DFT results

## Sc2Pt2SnTe (space group I-42d)
DFT (PBE) results
volume: 22.1 Å³/atom

## RaPd$_2$As$_2$ (space group I4/mmm, tetragonal)
r2SCAN meta-GGA results
volume: 23.6 Å³/atom

## Na$_2$Ag$_3$SbO$_8$ (space group R$\bar{3}$, rhombohedral)
r2SCAN meta-GGA results
density: 5.24 g/cm³
energy above competing phases: 34 meV/atom
cohesive energy: 3.47 eV/atom

## InNbO4 (space group P2/c)
Boltzmann equation in r²SCAN results
mean lattice thermal conductivity in r2SCAN at 300 K: 9.8 W/(m K)

## CoMnPdF$_6$ (space group P312, trigonal), double counting: following, kelvin: 600
PBEsol+DMFT at 600 K, paramagnetic results
paramagnet's gap by DMFT: 4.7 eV
paramagnet's largest lasting local moment along one axis by DMFT: 4.9 μB
largest instantaneous local moment along one axis by DMFT: 4.91 μB

## Nd$_2$Au$_3$Sn$_6$ (space group I4mm, tetragonal)
r2SCAN meta-GGA results
density: 9.52 g/cm³
energy above competing phases: 53 meV/atom
states at Fermi level: 0.38 per eV per atom

## ditellurium iodide (space group Pmmm, orthorhombic)
optB86b-vdW results
volume: 34.4 Å³/atom
lab value: Te2I (Pnma): volume 35.98 Å³/atom (diffraction)

## Sr$_2$La$_3$N$_3$H$_4$ (space group I4/mmm, tetragonal)
r²SCAN with independent particles and G0W0's gap, where absorption reaches 1 per μm results
remark: by direct transitions alone, 0.03 eV above the indirect gap
photon energy at which absorption reaches 1 per μm: 1.00 eV

## Gd2ONF (space group P3m1)
r2SCAN meta-GGA results
density: 8.31 g/cm³
energy above competing phases: 101 meV/atom
cohesive energy: 6.39 eV/atom

## PdTl$_2$Po$_2$ (space group Pbam, orthorhombic)
r²SCAN+rVV10 results
formation energy: -0.25 eV/atom

## CsCu$_3$O$_2$ (space group P2$_1$/m, monoclinic)
HSE06 hybrid DFT results
calculated least direct gap: 2.23 eV

## K$_2$TiS$_3$ (space group Amm2, orthorhombic)
r2SCAN meta-GGA results
net magnetic moment: 0.00 μB/atom

## SrNa (space group Pm$\bar{3}$m, cubic)
DFT (PBEsol) results
phonon-limited resistivity at 300 K: 6.9 μΩ cm

## SrCaTl$_{14}$ (space group P4mm, tetragonal)
r2SCAN meta-GGA results
formation energy: -0.14 eV/atom

## 2H-tungsten(IV) selenide
HSE06 hybrid DFT results
calculated least direct gap: 1.97 eV
lab value: smallest direct gap 1.62 eV (spectroscopic ellipsometry)

## Mg$_7$Zn$_2$Te$_3$O$_{18}$ (space group C2/c, monoclinic)
r2SCAN meta-GGA results
net magnetic moment: 0.00 μB/atom

## inverse Heusler Mn$_2$RhGa (space group F$\bar{4}$3m, cubic)
r2SCAN meta-GGA results
formation energy: -0.43 eV/atom

## SnSiO$_4$ (space group Cmmm, orthorhombic), -1% biaxial strain in the (001) plane
DFT (PBEsol) results
lowest optical phonon at the zone centre (negative if imaginary): 128.3 cm⁻¹
mean electronic relative permittivity: 4.040

## SrGa$_4$As$_4$ (space group P$\bar{3}$m1, trigonal)
evGW0 from r²SCAN results
least direct gap by evGW0: 0.49 eV

## AlBN$_2$ (space group P3m1, trigonal)
r2SCAN meta-GGA results
hole mass (harmonic mean over directions): 0.803 m_e

## AlB2-type niobium diboride (space group P6/mmm, hexagonal), -1% biaxial strain in the (11-20) plane
CHGNet 0.3.0 (machine-learned potential) results
volume: 9.4 Å³/atom

## CuPt-ordered InGaP$_2$
r2SCAN meta-GGA results
formation energy: -0.41 eV/atom

## UAs2 (space group P4/nmm)
DFT (PBE) results
density: 10.13 g/cm³
energy above competing phases: -53 meV/atom
cohesive energy: 4.73 eV/atom
states at Fermi level: 1.71 per eV per atom

## NaCa$_2$As$_3$ (space group Cmcm, orthorhombic)
r²SCAN+rVV10, from the optical spectrum results
plasma energy of the free electrons: 5.41 eV